orthorhombic KLiUTe3 (Cmcm) by r2SCAN+rVV10 → barycentre of the filled part of the Te 5s band referenced to the valence band edge E_v -10.27 eV, n(Te 5p) per atom summed over filled states 4.6, barycentre of the filled part of the Te 5p band referenced to the valence band edge E_v -1.84 eV
orthorhombic FeNi4Pt (Cmmm) by r²SCAN → CIE L* 86, CIE a* -1, CIELAB yellow-blue coordinate b* 2, CIE 1976 a,b chroma 2
γ′-TiCo3 by r²SCAN → volumetric mass density 8.08 g cm⁻³, E_coh 4.88 eV atom⁻¹, N(E_F) 0.85 per eV per atom
monoclinic CuPuF5 (C2/c) by HSE → computed E_g^dir 0.80 eV
CuInSe2 (Pm), at 0.5 GPa by vdW-DF2 → mean atomic volume 27 A^3/atom; vs measured: CuInSe2 (I-42d) at ambient pressure: volume 24.30 Å³/atom (293 K, diffraction)
cubic Cs2KScF6(110) (Fm-3m) by r²SCAN → surface energy 0.4 J/m^2
OsB2 contact on AlAs(001) by r2SCAN with HSE06 band edges (remark: this method failed its lab check) → n-SBH 0.69 eV, p-SBH 1.30 eV
bixbyite In2O3 (Ia-3), Ga on In's site next to a vacancy of In by HSE → metastable (−/2−) CTL above the VBM 2.47 eV, metastable (−/2−) CTL below the CBM 0.13 eV, metastable (2−/3−) CTL above the VBM 1.98 eV, metastable (2−/3−) CTL below the CBM 0.62 eV
monoclinic KCuCrCl6 (C2) by r2SCAN+U+rVV10 → electron m* (∥ b) 9.3 mₑ, effective electron mass at 17° to the [101] direction 44 mₑ
Sc3Co2Pd (P4/mmm) by r²SCAN → compression modulus 108 GPa
SrAg2O2 (I41/amd), holes by r2SCAN+SOC → 300 K Seebeck coefficient when doped to 1e+18 carriers per cubic centimeter 602 μV/K, 300 K Seebeck coefficient when doped to 1e+19 carriers per cubic centimeter 404 μV/K, 300 K Seebeck coefficient when doped to 1e+20 carriers per cubic centimeter 216 μV/K, 300 K Seebeck coefficient when doped to 1e+21 carriers per cubic centimeter 73 μV/K
orthorhombic CuTe5 (Cmcm) by r2SCAN+rVV10 → mean atomic volume 29 A^3/atom
cubic ZrCuGa (F-43m) by PET-OMat-S (machine-learned potential) → lowest optical phonon frequency at Γ (imaginary shown as negative) 188.8 cm-1
tetragonal Ag2BeSnS4 (I-4) by r²SCAN → hull distance 2 meV/atom, E_coh 3.62 eV atom⁻¹, volumetric mass density 4.62 g cm⁻³, spin-orbit-corrected formation energy per atom -0.542 eV atom⁻¹
orthorhombic NbBr2Cl2 (Immm) by r2SCAN+rVV10 → electron effective mass along [001] 2.0 mₑ, effective mass of electrons along the crystallographic a axis 3.2 mₑ, electron m* (∥ b) 4.3 mₑ
KIn5S8 (C2/m) by r²SCAN → m_e* 0.21 mₑ
tetragonal silver aluminium sulfide (AgAlS2) (P-4m2), at p = 0.5 GPa by r²SCAN (remark: without LO-TO splitting) → highest optical phonon frequency at Γ 472 cm-1
c-boron nitride, shear strain of +4.5% between the [110] and [001] directions by PBEsol on HSE06 bands+SOC → μ_n (directional avg., T = 300 K) 1076 cm² V⁻¹ s⁻¹, orientation-averaged mobility of holes at 300 K 515.1 cm² V⁻¹ s⁻¹; vs measured: BN (cubic, F-43m): hole mobility 500 cm²/(V s) (300 K, p-type, acceptor concentration 5e18 cm-3); BN (zincblende, F-43m): electron mobility 200 cm²/(V s) (n-type, highest achieved, donor density 6e16 cm-3)
tetragonal CaAg2Au4 (I4/mmm) by HSE → computed electronic band gap 0.0 eV
orthorhombic Ta2WMo2Si3 (Ibam) by r²SCAN → electric field gradient V_zz at Ta -5.10 ×10²¹ V/m², EFG asymmetry parameter η at the Ta site 0.98, Ta quadrupolar coupling constant C_Q (absolute value) 391 MHz, highest ν_NQR(Ta) 75.1 MHz, electric field gradient V_zz at W 18.6 ×10²¹ V/m², EFG asymmetry parameter η at the W site 0.77
SrMgF4 (Cmc21) by r²SCAN → shear modulus 36 GPa, modulus of elasticity 92 GPa
beta-tellurium trioxide, +2.4% (0001) biaxial strain by GGA-PBEsol → E_strain 4.680 meV/atom, mean biaxial stress (tension positive) 2.801 GPa
rhombohedral Li2HfTeO6 (R3) by r²SCAN → pressure coefficient of the band gap dE_g/dP 40.1 meV/GPa, computed hydrostatic deformation potential of the gap (dE_g/dlnV) -5.56 eV, computed dE_g^dir/d ln V -6.47 eV, bulk modulus B 138 GPa
CaSc2Se4 (P2/m) by r2SCAN+rVV10 → compression modulus 52 GPa
orthorhombic Ga2Al3P4As (Imm2), at p = 8 GPa by GFN1-xTB (tight binding) → lowest optical phonon frequency at Γ (imaginary shown as negative) 52.79 cm-1
monoclinic Ti4PAsBiSb (P2/m) by r²SCAN → mean atomic volume 19 A^3/atom
CsNO2 (P3121), Ba on Cs's site, in equilibrium with the phases into which the crystal would decompose by r2SCAN with HSE06 band edges (remark: further charges may be stable) → defect formation energy E^f for a mid-gap Fermi level 1.12 eV
Sc2MnGa5 (I4/mmm) by r²SCAN → mean Bader basin volume V_Bader of Sc 11.2 Å³, mean Bader basin volume V_Bader of Mn 15.8 Å³, mean Bader basin volume V_Bader of Ga 19.3 Å³
monoclinic Cs2CaCe2Se6 (C2/m) by r2SCAN+rVV10 → elastic constant C46 5.8 GPa
tetragonal TbFe2Ge2 (I4/mmm) by r²SCAN → elastic constant C11 174 GPa, elastic constant C12 95.8 GPa, elastic constant C13 73.3 GPa, elastic constant C33 196 GPa, elastic constant C44 56.9 GPa, elastic constant C66 85.3 GPa
tetragonal B5N2P2As (I-4m2), at p = 7.5 GPa by B3PW91 → computed E_g^dir 1.518 eV
CrAu8Al2 (C2/m) by r²SCAN → average Bader charge of Cr 0.99 e, average Bader charge of Au -0.61 e, average Bader charge of Al 1.93 e